Computed values

Cu1 Dy3 Ge1 Se7 in #173, N<sub>Se</sub>, site 6c at 0.09 0.57 0.75, in the growth that favours it most / r²SCAN with HSE06 band edges (remark: further charges may be stable) / formation energy with Fermi level at valence band top (charge 0): 2.99 eV / formation energy with Fermi level at valence band top (charge -1): 3.27 eV
Au1 Ca1 O6 Se2 in #15 / r2SCAN / volume: 15.3 Å³/atom
Cd3 S1 Sn1 Te3 in #156, +0.8% biaxial strain in the (11-20) plane / HSE06 / strain normal to the (11-20) plane: -0.798 %
pyrochlore Dy<sub>2</sub>Ti<sub>2</sub>O<sub>7</sub> / r2SCAN / highest mode slope: 4.7 cm-1/GPa / highest mode Gruneisen parameter: 1.26 / least Gruneisen parameter of modes from 50 cm-1: -0.03 / bulk modulus: 209 GPa [lab value: bulk modulus 197 GPa (single crystal, resonant ultrasound spectroscopy)]
Ba2 Ge1 S2 Se2 in #11, conduction-band electrons / r²SCAN + spin-orbit coupling / Seebeck coefficient at 600 K (doping 1e+18 per cm³): -570 μV/K / Seebeck coefficient at 600 K (doping 1e+19 per cm³): -374 μV/K / Seebeck coefficient at 600 K (doping 1e+20 per cm³): -194 μV/K / Seebeck coefficient at 600 K (doping 1e+21 per cm³): -67 μV/K
Cu8 Ga3 Mg1 in #156 / r2SCAN / interband ε2 (0.5 eV): 154 / interband ε2 (0.75 eV): 87 / interband ε2 (1 eV): 44 / interband ε2 (1.25 eV): 39 / interband ε2 (1.5 eV): 38 / interband ε2 (2 eV): 21
Ag1 Pd3 Zn4 in #47 / r2SCAN / states at the Fermi level per eV per atom of its element (Pd 4d): 0.18 / states at the Fermi level per eV per atom of its element (Ag 4d): 0.043 / states at the Fermi level per eV per atom of its element (Zn 3d): 0.007
Ca4 O10 Ti3 in #139, at 5 GPa / PBEsol / electron effective mass: 0.54 m_e
I6 Mn1 Zn2 in #12 / r²SCAN+U+rVV10 shifted to the HSE06 gap / onset of direct absorption at 1 per μm: 3.45 eV / theoretical onset above band gap: 0.54 eV / onset of direct absorption at 10 per μm: 4.18 eV / direct absorption at 589 nm: 0.00 per μm / efficiency of an ideal solar cell 0.5 μm thick by direct absorption: 2.0 %
MgCd3Hg3S7 in P1, Ga substituting for Hg (site 1 of 3), 1 in 6 / MACE-MPA-0 (machine-learned potential) / substitution energy: -1.07 eV
1T-CrTe<sub>2</sub> / BLYP / longitudinal speed of sound: 2.08 km/s / transverse speed of sound: 1.08 km/s / Debye temperature: 90.9 K
Ca3 Pb13 Pd4 in #51 / r2SCAN / formation energy: -0.36 eV/atom
ZrTiN in C2/m / HSE03 / density of states within about 0.4 eV of the Fermi level: 0.556 states/eV per atom
TiFeAs in Pnma / Meep, on r²SCAN / wire-grid extinction ratio at 248 nm: 34.4 dB / wire-grid transmittance at 248 nm: 44 %
Cu3 Li1(102) surface in #59 / r2SCAN / surface energy: 1.25 J/m2
Ca2 Ga1 In3 in #156 / r2SCAN / mean interband ε2 from 800 to 2500 nm: 14
Cs2MnSnSe4 in Fddd / r²SCAN+rVV10 / energy above hull: 5 meV/atom / cohesive energy: 3.48 eV/atom / density: 4.48 g/cm³ / formation energy with spin-orbit coupling: -1.069 eV/atom
Ca1 Zn9 Zr2 in #166 / r2SCAN / volume: 16.7 Å³/atom
B4 Hf1 Ta1 in #191 / r2SCAN / magnetic moment: 0.00 μB/atom
wurtzite BeS / DD-RSH-CAM / theoretical excess of the least direct gap over the band gap by DD-RSH-CAM: 1.56 eV
C14H8ClCrHgNO3 in P21 / r²SCAN+rVV10 / electrons per atom (filled shells, N 2p): 3.6 / band centre from the valence band top (filled shells, N 2p): -4.28 eV / electrons per atom (filled shells, H 1s): 0.7 / band centre from the valence band top (filled shells, H 1s): -6.56 eV / electrons per atom (filled shells, Cr 3d): 5.2 / band centre from the valence band top (filled shells, Cr 3d): -1.33 eV
InTaS2 in P63/mmc / r2SCAN / interband ε2 (0.5 eV): 38 / interband ε2 (0.75 eV): 37 / interband ε2 (1 eV): 22 / interband ε2 (1.25 eV): 8.6 / interband ε2 (1.5 eV): 5.1 / interband ε2 (2 eV): 8.9
Ga1 In5 Sn1 in #74 / r2SCAN / electrons per atom (filled shells, In 5s): 1.3 / band centre from the Fermi level (filled shells, In 5s): -4.52 eV / electrons per atom (filled shells, In 5p): 1.7 / band centre from the Fermi level (filled shells, In 5p): -3.61 eV / electrons per atom (filled shells, Ga 4s): 1.2 / band centre from the Fermi level (filled shells, Ga 4s): -5.59 eV
Ga4 Pt3 Rh1 Sr2 in #115 / r2SCAN / width of hyperbolic range: 0.00 eV / mean interband ε2 from 800 to 2500 nm: 47